With r2SCAN+rVV10, we obtain for La3YIn4Bi4Sb4 in Pm, monoclinic a bulk modulus of 56 GPa. With DFT (r2SCAN), we obtain for Ca4SiN4 in P21/c, monoclinic a bulk modulus of 92 GPa. With PET-OMAD-S (machine-learned potential), we obtain for the sodium indium antimonide NaInSb in P1, triclinic a bulk modulus of 24 GPa. With DFT (r2SCAN), we obtain for the aluminum tungsten oxide AlW2O6 in P42/mnm, tetragonal a bulk modulus of 286 GPa. With DFT (r2SCAN), we obtain for the Ti-Mo-Ni compound Ti2MoNi in P4/mmm, tetragonal a bulk modulus of 171 GPa. Calculations on the Mn-Ni-Pt compound Mn2NiPt9 in P-3m1, trigonal with MACE-MPA-0 (machine-learned potential) yield a bulk modulus of 235 GPa. Calculations on ordered Ta0.25Nb0.75B in Cm, monoclinic with PET-OMat-S (machine-learned potential) yield a bulk modulus of 262 GPa. With hybrid DFT (HSE06), we obtain for the lutetium titanium indium carbide LuTi2InC in P4/mmm, tetragonal a bulk modulus of 133 GPa. Calculations on the Ba-Cd-In compound Ba3Cd2In3 in Cmcm, orthorhombic with r2SCAN+rVV10 yield a bulk modulus of 31 GPa. With DFT (r2SCAN), we obtain for La3Rh2Cu2Ge2Si2 in Immm a bulk modulus of 109 GPa. Calculations on the tantalum aluminum carbide Ta4AlC3 in P63/mmc, hexagonal with BLYP yield a bulk modulus of 217 GPa. In experiments on it, the bulk modulus is 260 GPa. Calculations on the barium iron uranium selenide Ba3FeUSe6 in R-3c, rhombohedral with r2SCAN+rVV10 yield a bulk modulus of 50 GPa. With DFT (r2SCAN), we obtain for FeAl in Imma a bulk modulus of 138 GPa. When FeAl (Pm-3m) is measured, the bulk modulus is 152 GPa. Calculations on the Zr-W-Mo compound ZrWMo in Imma, orthorhombic with DFT (r2SCAN) yield a bulk modulus of 210 GPa. Calculations on ordered PbSe0.8Te0.2 in C2/m, monoclinic with GFN1-xTB (tight binding) yield a bulk modulus of 96 GPa. Calculations on the strontium gold oxide SrAu2O4 in P42/mmc, tetragonal with r2SCAN+rVV10 yield a bulk modulus of 61 GPa. With DFT (r2SCAN), we obtain for the Rh-Pt-Zn compound Rh3Pt4Zn2 in C2/m, monoclinic a bulk modulus of 230 GPa. With MACE-MPA-0 (machine-learned potential), we obtain for Rb4GaI5 in I4 a bulk modulus of 10 GPa. With PET-OMAD-S (machine-learned potential), we obtain for Ta3MoC4 in I4/mmm a bulk modulus of 312 GPa. Calculations on CuFeScO4 in P2/m with r2SCAN+U yield a bulk modulus of 178 GPa. Calculations on the scandium indium aluminum nitride Sc2In3AlN6 in P3m1, trigonal with DFT-PBEsol yield a bulk modulus of 201 GPa. With DFT (r2SCAN), we obtain for the Mn-Ni-Al compound MnNi4Al in C2/m, monoclinic a bulk modulus of 181 GPa. Calculations on MnFe3PdPt5 in Pmm2 with DFT-PBEsol (remark: not the ground state) yield a bulk modulus of 215 GPa. With r2SCAN+U, we obtain for columbite-type nickel metavanadate a bulk modulus of 168 GPa. Calculations on MgGe3P2 in I-4m2, tetragonal with DFT (r2SCAN) yield a bulk modulus of 70 GPa. With SevenNet-l3i5 (machine-learned potential), we obtain for the zirconium tantalum nickel germanide ZrTaNi2Ge4 in P4mm, tetragonal a bulk modulus of 145 GPa. Calculations on the Ho-Zn compound HoZn in Pm-3m, cubic with DFT (r2SCAN) yield a bulk modulus of 69 GPa. Calculations on ordered Zn2PtIn0.5Al0.5 in P-6m2, hexagonal with DFT-PBEsol yield a bulk modulus of 126 GPa. With DFT (r2SCAN), we obtain for the silver titanium selenide AgTi4Se8 in R-3m, rhombohedral a bulk modulus of 38 GPa. Calculations on double perovskite Ba2YBiO6 with DFT (r2SCAN) yield a bulk modulus of 128 GPa. Calculations on CrV3O8 in P-1 with r2SCAN+U yield a bulk modulus of 165 GPa. With PET-OMat-S (machine-learned potential), we obtain for the Fe-Pd compound FePd2 in Pnma, orthorhombic a bulk modulus of 147 GPa.